DFT results

| crystal | symmetry | case | theory | remark | result | experimental value |
|---|---|---|---|---|---|---|
| hcp Tm | P63/mmc | - | PBEsol | - | length of lattice vector a 3.499 Å; c lattice constant 5.421 Å | a = 3.54 Å (hexagonal) |
| GeBi4Te7 | P-3m1 | - | r²SCAN+rVV10 | - | length of lattice vector a 4.359 Å; c lattice constant 24.41 Å; crystallographic density D_x 7.449 g/cm^3; mean nearest-neighbor separation 3.058 Å; shortest Te nearest-neighbour distance 3.005 Å; longest center-to-vertex distance in the Te coordination polyhedron 3.264 Å | a = 4.36, c = 23.92 Å (powder XRD), density = 7.61 g/cm³ (hexagonal) |
| zircon-type ytterbium(III) phosphate | - | - | r²SCANh | - | length of lattice vector a 6.816 Å; c lattice constant 5.957 Å | a = 6.808, c = 5.964 Å (xenotime, single crystal, single-crystal X-ray diffraction) |
| tetragonal Hf₃Ge₂ | #127 | - | AM05 | - | length of lattice vector a 7.078 Å; c lattice constant 3.645 Å | a = 7.06, c = 3.72 Å (U3Si2 type) |
| rhombohedral Mg₂Cu₃SbO₆ | #167 | -0.8% (101̄0) biaxial strain | r2SCAN | - | length of lattice vector a 5.354 Å; c lattice constant 34.18 Å; crystallographic density D_x 5.404 g/cm^3; mean nearest-neighbor separation 1.885 Å; shortest Cu nearest-neighbour distance 1.834 Å; longest center-to-vertex distance in the Cu coordination polyhedron 1.834 Å | unstrained Mg2Cu3SbO6 (R-3c): a = 5.344, c = 34.327 Å |
| tetragonal SrCaNi₈Sn₄ | #97 | - | r2SCAN | - | length of lattice vector a 7.751 Å; c lattice constant 7.751 Å; crystallographic density D_x 7.646 g/cm^3; mean nearest-neighbor separation 2.594 Å | - |
| tetragonal lanthanum oxide bromide (LaOBr) | #129 | - | B3LYP | it relaxed far from the starting structure | length of lattice vector a 4.110 Å; c lattice constant 12.106 Å | a = 4.159 Å (PbFCl type) |
| tetragonal thallium selenide iodide (Tl₆SeI₄) | #128 | - | PBE+D3 | - | length of lattice vector a 9.164 Å; c lattice constant 9.712 Å | a = 9.178, c = 9.675 Å (diffraction) |
| monoclinic Si₂S₃Se | #8 | - | HSE06+D3 | - | length of lattice vector a 11.75 Å; lattice constant b 5.606 Å; c lattice constant 5.618 Å; lattice angle β of the conventional cell 118.4 deg | - |
| monoclinic iron(III) arsenate | - | - | r2SCAN | not the ground state | length of lattice vector a 5.043 Å; lattice constant b 8.142 Å; c lattice constant 7.969 Å; crystallographic density D_x 4.302 g/cm^3; mean nearest-neighbor separation 1.718 Å; lattice angle β of the conventional cell 113.2 deg | a = 5.012 Å (neutron powder diffraction, on the paper's own axes), density = 4.32 g/cm³ (monoclinic, single crystal, specific gravity) |
| 1T-titanium(IV) telluride | - | - | r²SCAN+D4 | - | length of lattice vector a 3.786 Å; c lattice constant 6.691 Å | a = 3.76, c = 6.52 Å (CdI2 type) |
| cubic AgS₂ | #205 | - | r2SCAN | - | length of lattice vector a 6.192 Å; crystallographic density D_x 4.812 g/cm^3; mean nearest-neighbor separation 2.215 Å | - |